When B2 MnNi (Pm-3m) is calculated with r2SCAN, the d ln M/d ln V is 0.35 and the modulus of hydrostatic compression is 151 GPa.

When CsSr2GaO4 (Cmcm, No. 63) is calculated with r²SCAN shifted to the HSE06 gap, the direct absorption edge (α = 1 μm⁻¹) is 4.28 eV, the computed optical absorption onset relative to Eg is 0.33 eV, the direct absorption edge (α = 10 μm⁻¹) is 5.42 eV, the coefficient of direct absorption for 589 nm light is 0.00 per μm and the maximum theoretical PV efficiency for a 0.5-micrometer-thick absorber (direct absorption only) is 0.0 %.

When a film of W2B (101) on Mo2B (101), fit 2 is calculated with r²SCAN+rVV10, the work of interfacial separation is 7.46 J m-2, the shortest distance across the interface is 2.39 Å and the contact potential difference (CPD) is 0.341 eV.

We ran r2SCAN on ZrTi5Nb2 (Fmm2, No. 42) and found that its density of electronic states at εF is 0.96 per eV per atom.

We ran mBEEF on Fe4Ti3Si (Im-3m, No. 229) and found that its N(E) within ~0.2 eV of EF is 0.094 states/eV per atom.

We ran HISS on VZnHgGa (Amm2, No. 38) and found that its computed E_gap is 0.00 eV.

We ran HISS on TiNb2CoIr2Al6 (Cmmm, No. 65) and found that its mean atomic volume is 14.4 Å³/atom.

When Cr2MnCo (Pmmm, No. 47) is calculated with r2SCAN, the saturation magnetisation μ_0M_s is 0.96 T and the spin polarization P at the Fermi energy is 81 %.

We ran r²SCAN shifted to the HSE06 gap on Bi2GaAlO6 (P2_1/c, No. 14) and found that its direct absorption edge (α = 1 μm⁻¹) is 4.01 eV, its computed optical absorption onset relative to Eg is 0.28 eV, its direct absorption edge (α = 10 μm⁻¹) is 4.26 eV, its coefficient of direct absorption for 589 nm light is 0.00 per μm and its maximum theoretical PV efficiency for a 0.5-micrometer-thick absorber (direct absorption only) is 0.0 %.

We ran r²SCAN+rVV10 with HSE06 band edges on ScAlO3 (100) contacted by Y2C (10-14) (remark: this method failed a lab check: a barrier's change between two metals on one substrate) and found that its electron barrier height is 1.64 eV and its hole barrier height is 4.90 eV.

When Ti5Ru4Au (P4/mmm, No. 123) is calculated with r2SCAN, the lightness (L*) is 80, the CIELAB a* is 1, the b* (CIELAB color) is -2 and the metric chroma C*ab is 2.

We ran r2SCAN on CaYPd2 (Fm-3m) and found that its density of electronic states at εF is 0.49 per eV per atom.

We ran HSE06 with spin–orbit coupling on free holes in AsSe2 (C2/m, No. 12) and found that its Seebeck coefficient at room temperature and a carrier concentration of 1e+18 cm⁻³ is 576 uV/K, its Seebeck coefficient at room temperature and a carrier concentration of 1e+19 cm⁻³ is 379 uV/K, its Seebeck coefficient at room temperature and a carrier concentration of 1e+20 cm⁻³ is 190 uV/K and its Seebeck coefficient at room temperature and a carrier concentration of 1e+21 cm⁻³ is 55 uV/K.

We ran r²SCAN+D4 on LaRhO3 (Pnma) and found that its mean atomic volume is 12.4 Å³/atom. In the lab, LaRhO3 (Pnma) shows a volume of 12.43 Å³/atom (294 K, diffraction).

We ran r2SCAN on HfNbMo2 (P4/mmm, No. 123) and found that its interband imaginary permittivity ε″ at 0.5 eV is 100, its interband imaginary permittivity ε″ at 0.75 eV is 60, its interband imaginary permittivity ε″ at 1 eV is 36, its interband imaginary permittivity ε″ at 1.25 eV is 32, its interband imaginary permittivity ε″ at 1.5 eV is 18 and its interband imaginary permittivity ε″ at 2 eV is 14.

We ran r2SCAN on ZrNi2Ga2 (P4/nmm, No. 129) and found that its worst-axis ρ0λ is 32.1 ×10⁻¹⁶ Ω m² and its degree of transport spin polarisation is 15 %.

We ran r²SCAN with HSE06 band edges on N on O's site in CaGe4O9 (C2) (site 2a at 0 0.23 0, in the growth that favours it most) and found that its formation energy ΔEf with the Fermi level at the center of the bandgap is 2.72 eV.

When LaMoO4F (P2_1/c, No. 14) is calculated with r²SCAN shifted to the HSE06 gap, the direct absorption edge (α = 1 μm⁻¹) is 5.55 eV, the computed optical absorption onset relative to Eg is 0.09 eV, the direct absorption edge (α = 10 μm⁻¹) is 5.60 eV, the coefficient of direct absorption for 589 nm light is 0.00 per μm and the maximum theoretical PV efficiency for a 0.5-micrometer-thick absorber (direct absorption only) is 0.0 %.

We ran PBEsol on YRu2AsSi (I4mm, No. 107) and found that its lowest zone-centre optic mode frequency (negative when imaginary) is 131.8 cm⁻¹, its phonon-limited in-plane resistivity ρab at room temperature is 18.96 μΩ·cm, its c-axis electron-phonon resistivity at room temperature is 8.233 μΩ·cm, its λe-ph is 0.241 and its electron mean free path (EMFP) at room temperature is 11.22 nm.

When AgCuAl2 (I-4m2, No. 119) is calculated with HISS+SOC, the N(E) within ~0.2 eV of EF is 0.284 states/eV per atom and the ⟨vF⟩ is 11.11 10⁵ m/s.

When D022-TiGa3 is calculated with PBEsol, the N(E) within ~0.2 eV of EF is 0.358 states/eV per atom, the ⟨vF⟩ is 5.540 10⁵ m/s, the G_Hill is 83.02 GPa, the Young's modulus (Voigt–Reuss–Hill average) is 200.2 GPa, the c11 is 208.8 GPa and the c12 is 91.35 GPa.

We ran r²SCAN+U shifted to the HSE06 gap on Ta2MoO6 (P4_2/mnm, No. 136) and found that its computed optical absorption onset relative to Eg is 0.45 eV, its direct absorption edge (α = 10 μm⁻¹) is 1.87 eV and its maximum theoretical PV efficiency for a 0.5-micrometer-thick absorber (direct absorption only) is 20.7 %.

We ran r2SCAN on amorphous aluminum yttrium hafnium oxide (Al0.53Y0.24Hf0.23O1.615) (remark: a learned potential made the glass) and found that its total dielectric constant (electronic + ionic) is 12.938.

When D023 TiAl3 (I4/mmm, No. 139) is calculated with r2SCAN, the single-crystal elastic constant C11 is 228 GPa, the single-crystal elastic constant C12 is 74.0 GPa, the single-crystal elastic constant C13 is 52.1 GPa, the single-crystal elastic constant C33 is 231 GPa, the single-crystal elastic constant C44 is 94.8 GPa and the single-crystal elastic constant C66 is 115 GPa.

We ran r2SCAN on Mg2RhIrO6 (R3, No. 146) and found that its d ln M/d ln V is 0.05 and its modulus of hydrostatic compression is 206 GPa.

We ran PBEsol on Ba2NF (R-3m, No. 166) (+2.4% (0001) biaxial strain) and found that its computed smallest direct gap is 0.857 eV.

When BiRhCl6 (C2, No. 5) is calculated with r²SCAN+D3(BJ), the E_f is -1.03 eV per atom.

When CdAlAsSe (R3m, No. 160) is calculated with r²SCAN+rVV10, the phonon contribution to the Helmholtz free energy (T = 50 K) is 33 meV/atom, the phonon contribution to the Helmholtz free energy (T = 100 K) is 28 meV/atom, the phonon contribution to the Helmholtz free energy (T = 200 K) is 7 meV/atom, the phonon contribution to the Helmholtz free energy (T = 298 K) is -24 meV/atom, the phonon contribution to the Helmholtz free energy (T = 600 K) is -161 meV/atom and the phonon contribution to the Helmholtz free energy (T = 1000 K) is -402 meV/atom.

We ran HSE06 on an As vacancy defect in α-As2Te3 (on the 4i (0.12, 0, 0.44) site) (remark: From another starting structure this defect rearranged the whole cell, so a lower form exists, its energies are upper limits, and its levels may be wrong) and found that its (+/3−) CTL above the VBM is 0.50 eV and its (+/3−) CTL below the CBM is 0.24 eV.

We ran PET-OMat-S (machine-learned potential) on Cd2SeTe (R3m, No. 160) and found that its incompressibility is 39 GPa.

We ran LDA on a 2D sheet of As2Se3 (biaxial strain ε∥ = +2.4%) and found that its ionisation energy is 5.52 eV.

When Ba3ZnSi3 (Imm2, No. 44) is calculated with r2SCAN, the interband imaginary permittivity ε″ at 3 eV is 12 and the interband imaginary permittivity ε″ at 5 eV is 7.4.